compound, symmetry, system, functional, remark, result, lab value
SrTiN2, P4/nmm, -, DFT-r2SCAN, -, mean electron mass 0.33 m_e, -
CsB2F7, C2, -, DFT-HSE06, -, theoretical band gap 9.93 eV, -
Tc4PH3, R3m, -, DFT-r2SCAN, -, energy of formation -0.15 eV/atom, -
1T-stannic sulfide, -, (0001) plane strained biaxially by -1%, GW (G0W0 from LDA), -, theoretical band gap 2.13 eV, "unstrained SnS2 (P-3m1): band gap 2.2 eV (298 K, direct)"
potassium fluoride, Fm-3m, -, GW (G0W0 from PBE), -, theoretical smallest direct gap 9.807 eV, band gap 11.0 eV
H3P2O2Cl3, Cm, -, "PET-MAD, harmonic (on a structure that the potential relaxed and DFT didn't)", -, "lowest optical phonon at Γ (negative if imaginary) by a learned potential -23 cm⁻¹; highest phonon at Γ without the LO shift by a learned potential 3230 cm⁻¹; lowest phonon among the waves that double the cell (negative if imaginary) by a learned potential -25 cm⁻¹; most imaginary phonon (negative, or 0 if there is none) by a learned potential -27 cm⁻¹; top of the phonon spectrum by a learned potential 3254 cm⁻¹", -
Ruddlesden–Popper Cs2PbI2Cl2, -, -, r2SCAN+rVV10, -, density 4.41 g/cm³; energy above competing phases -7 meV/atom; cohesive energy 3.14 eV/atom, -
LiSiB, F-43m, nonmagnetic calculation, DFT-r2SCAN, -, density 2.28 g/cm³; cohesive energy 3.92 eV/atom, -
lithium tellurate, P2/c, -, DFT-r2SCAN, -, volume 10.7 Å³/atom, Li2TeO4 (P4122): volume 10.82 Å³/atom (diffraction)
hcp Hf, P63/mmc, +6.75% shear strain between [1-100] and [11-20], DFT-PBEsol, -, lowest optical phonon at the zone centre (negative if imaginary) 74.74 cm⁻¹; electron-phonon coupling constant λ 0.813; electrons' mean free path at 300 K 3.440 nm, unstrained Hf (P63/mmc): electron–phonon coupling constant 0.34 (by McMillan's formula)
YbSb2O4Cl, Pnc2, -, DFT-r2SCAN, -, energy of formation -2.08 eV/atom, -
In3Ga2P3As2, Imm2, -, DFT-r2SCAN, doubtful: it includes the strain energy of another functional's geometry, energy of formation -0.39 eV/atom, -
anatase-type tin(IV) oxide, I41/amd, -, r2SCAN+rVV10, -, static permittivity 8.8, "SnO2 (cassiterite, P42/mnm): static permittivity 14 (natural mineral grains)"
Y-Ni-In compound Y2NiIn, Pmc21, -, DFT-r2SCAN, -, density 6.06 g/cm³; energy above competing phases 76 meV/atom; cohesive energy 4.28 eV/atom; states at Fermi level 0.43 per eV per atom, -
cubic ReO3, Pm-3m, at 15 GPa, SevenNet-0 (machine-learned potential), -, lowest optical phonon at the zone centre (negative if imaginary) 96.78 cm⁻¹, -
Ca3PdO4, C2/m, -, DFT-r2SCAN, -, volume 13.3 Å³/atom, -
manganese tungsten iodide MnWI5, Cmme, -, r2SCAN+U, -, energy of formation -0.48 eV/atom, -
magnesium telluride, F-43m, -, DFT-PBEsol, -, static permittivity 7.9, "MgTe (β, wurtzite, P63mc): static permittivity 6.1"
hexagonal close-packed yttrium, -, -, PET-OMat-S (machine-learned potential), -, volume 32.9 Å³/atom, volume 33.79 Å³/atom (diffraction)
Co12P7, P-6, -, DFT-r2SCAN, -, energy of formation -0.40 eV/atom, -
WTaCSi, Pmm2, -, DFT-PBE, doubtful: it includes the strain energy of another functional's geometry, energy of formation -0.05 eV/atom, -
CrB-type nickel monoboride, -, (100) plane strained biaxially by -1.2%, DFT-r2SCAN, -, volume 7.8 Å³/atom, unstrained NiB (Cmcm): volume 8.02 Å³/atom (diffraction)
NaGeNSe, Pca21, -, r2SCAN+rVV10, -, net moment 0.00 μB/atom, -
calcium hydride bromide, P4/nmm, -, G0W0 with spin-orbit coupling, -, theoretical band gap 6.58 eV, -